First-principles data

We ran HSE on a boron-for-gallium substitution in monoclinic gallium(III) oxide (Wyck. 4i, x/a = 0.09, y/b = 0, z/c = 0.29) and found that its emission width at 300 K (electron capture at charge +1) is 0.84 eV.
When tetragonal YAu2 intermetallic (I4/mmm, #139) is calculated with HSE06+D3, the energy of formation is -0.91 eV/atom. In experiments on it, the formation enthalpy is -253.8 kJ/mol, or -0.8768 eV/atom (high-temperature direct synthesis calorimetry).